Simulation summary

Calculations on a neutral Si vacancy in HfCuSi2 (P4/nmm) (site 2c at 0.25 0.25 0.83, Si-rich) with DFT-r2SCAN yield an energy of formation of 2.02 eV.
Calculations on CaSiSe3 (P21/c, monoclinic) with r2SCAN+rVV10 yield a hole effective mass at 4° from the c axis of 1.2 mₑ, a hole mass along the b-axis of 2.4 mₑ and a hole effective mass at 4° from the a* axis of 3.5 mₑ.
With r2SCAN with spin–orbit coupling, we obtain for Fe3TeO8 (P2, monoclinic) a spin part of the magnetisation of 0.37 T.
With r2SCAN+rVV10 with HSE06 band edges, we obtain for CuPd (110) bonded to PbWO4 (101) (scheelite type) an n-type SBH of 2.29 eV.
With DFT-r2SCAN, we obtain for α-copper indium diselenide a magnitude of e²qQ/h at the In site of 6.24 MHz, a highest In NQR frequency of 1.04 MHz, an EFG tensor eigenvalue V_zz for Se of -15.2 ×10²¹ V/m² and an EFG asymmetry (Se) of 0.53.
Experiment gives Pd (fcc, Fm-3m) a mean surface energy of 2.1 J/m². Calculations on a (211)-oriented surface of Pd (palladium) with DFT-r2SCAN yield a surface energy per unit area of 1.76 J/m2.
With DFT-r2SCAN, we obtain for ScGa2 (P6/mmm, hexagonal) a plasma energy of 4.95 eV, a root-mean-square Fermi velocity of 6.71 ×10⁵ m/s, a resistivity–mean free path product (ρλ) of 14.2 ×10⁻¹⁶ Ω m², a ħω_p,min of 4.43 eV, a maximum Drude plasma frequency of 5.85 eV and a ρ_0λ along the best axis of 11.2 ×10⁻¹⁶ Ω m².
Calculations on anti-CdI2-type dititanium oxide with DFT-r2SCAN yield a bulk modulus B of 198 GPa.
Calculations on Sr5Ga5Si (P-6m2, hexagonal) with DFT-r2SCAN yield a maximum ρλ over the transport axes of 49.9 ×10⁻¹⁶ Ω m².
Calculations on B2 PrZn with DFT-r2SCAN yield a bulk modulus B of 55 GPa.
With r2SCAN+rVV10, we obtain for EuMn2O8 (P-3m1, trigonal) an EFG tensor eigenvalue V_zz for Mn of 0.96 ×10²¹ V/m², an EFG asymmetry (Mn) of 0.00, a magnitude of e²qQ/h at the Mn site of 7.63 MHz and a highest Mn NQR frequency of 2.29 MHz.
In the lab, CuAlO2 (delafossite, R-3m) shows a thermal conductivity of 3.5 W/(m K) (298 K). Calculations on 2H-copper(I) aluminate (temperature: 300, grain: 20) with Boltzmann equation in r2SCAN yield an orientation-averaged phonon thermal conductivity at 300 K from r²SCAN Boltzmann transport calculations of 63.14 W m⁻¹ K⁻¹, a 300 K lattice thermal conductivity (LTC) in the lowest-κ direction from r2SCAN Boltzmann transport calculations of 55.28 W m⁻¹ K⁻¹, a κ_L anisotropy (max/min) at 300 K from the r²SCAN phonon BTE of 1.43, a r2SCAN Boltzmann-equation mean phonon linewidth relative to frequency at 300 K of 1.42 %, a r2SCAN BTE coherent share of κ_lat at 300 K of 0.35 % and a direction-averaged κ_L (r2SCAN, 300 K, 20 nm grains) of 16.3 W m⁻¹ K⁻¹.
With r2SCAN+rVV10, we obtain for Ag5Si2Te7 (C2, monoclinic) a formation energy from the elements of -0.06 eV/atom.
Calculations on RuRh6Pt (P4/mmm) with DFT-r2SCAN yield a formation energy from the elements of -0.01 eV/atom.
With r2SCAN+rVV10, we obtain for amorphous Al95Sr5 oxide (remark: a learned potential made the glass) a mean Born charge of Al of 2.76 e, a mean Born charge of O of -1.86 e and a mean Born charge of Sr of 2.49 e.
When unstrained CrPt3 (Pm-3m) is measured, the ordered moment is 2.88 μB (for Cr, polarized neutron diffraction). With BEEF-vdW, we obtain for L12 CrPt3 (Pm-3m) (-0.75% biaxial strain in the (001) plane) a mean density of states in a window of roughly ±0.2 eV centred on E_F of 1.340 states/eV per atom, an electron spin polarization in an energy window around E_F of 54.26 %, a largest local spin magnetic moment μ_spin of 2.864 μB, an energy relative to the unstrained structure of 1.514 meV per atom and an average in-plane stress (tensile positive) of -2.106 GPa.
In experiments on CeDyS3 (Pnma), the density is 5.98 g/cm³ (Gd2S3 type, X-ray density, X-ray diffraction). Calculations on CeDyS3 (Pnma) with DFT-r2SCAN yield a shear modulus of 39.1 GPa, a Young's modulus E of 101 GPa, a Poisson's ratio of 0.29, a crystallographic density D_x of 5.79 g cm⁻³, a bulk modulus (K) of 77.8 GPa and a universal elastic anisotropy index of 0.41.
With r2SCANh, we obtain for Ba2SnTcO6 (P4/mmm, tetragonal) a largest site-resolved magnetic moment of 1.61 μB, a spontaneous magnetization of 0.00 T and a FM stabilisation energy against the most favourable competing order of -315 meV per magnetic atom.
With DFT-r2SCAN, we obtain for Hf4MnNiP2 (Pm, monoclinic) a magnitude of e²qQ/h at the Ni site of 11.5 MHz and a highest Ni NQR frequency of 6.38 MHz.
Experiment gives unstrained KTaO3 (Pm-3m) a smallest direct gap of 4.15 eV (295 K, spectroscopic ellipsometry). With DFT-HSE06, we obtain for cubic potassium tantalum oxide (ε_biax = -0.5% in the (110) plane) a calculated lowest direct band-gap energy E_dir of 4.146 eV, an energy relative to the unstrained structure of 0.982 meV per atom and an average in-plane stress (tensile positive) of -2.193 GPa.
Calculations on HfCoIn (Cmcm, orthorhombic) with DFT-r2SCAN yield an EFG tensor eigenvalue V_zz for Hf of 18.5 ×10²¹ V/m², an EFG asymmetry (Hf) of 0.82, a magnitude of e²qQ/h at the Hf site of 1506 MHz, a highest Hf NQR frequency of 299 MHz, an EFG tensor eigenvalue V_zz for Co of 8.18 ×10²¹ V/m² and an EFG asymmetry (Co) of 0.23.
Calculations on Pt2Zn2Ge (P-3m1) with DFT-PBEsol yield a formation energy from the elements of -0.38 eV/atom.
With DFT-HSE06, we obtain for tetragonal potassium tetrahydroborate a calculated energy gap of 7.40 eV.
With r2SCAN and r2SCAN+rVV10, we obtain for WMo2Se4S2 (P3m1, trigonal) a wavenumber of the highest-lying longitudinal polar phonon of 425 cm^-1.